Calculated properties

Within HSE06 hybrid DFT, orthorhombic AlCd2Cl5 [#23] is found to have a calculated smallest direct band-gap energy Eg,dir of 3.27 eV.
In experiments on SrO (Fm-3m), the smallest direct gap is 5.79 eV (at X, at an unstated temperature, by optical measurements, on a single crystal). hexagonal SrO [#194] was studied in HSE06 hybrid DFT, where its calculated smallest direct band-gap energy Eg,dir equals 4.95 eV.
hexagonal GaOs6B3 [#187] was studied in r2SCAN meta-GGA, where its calculated density equals 17.41 g cm⁻³, its formation energy ΔEcp relative to the most competing phases equals 92 meV per atom, its cohesive energy per atom equals 7.12 eV atom⁻¹ and its DOS at EF equals 0.39 per eV per atom.
cubic Ni2AuSi [#225] was studied in DFT (PBEsol), where its average DOS within approximately ±0.2 eV of the Fermi level equals 0.507 states/eV per atom and its average electron speed at the Fermi level equals 6.571 10⁵ m/s.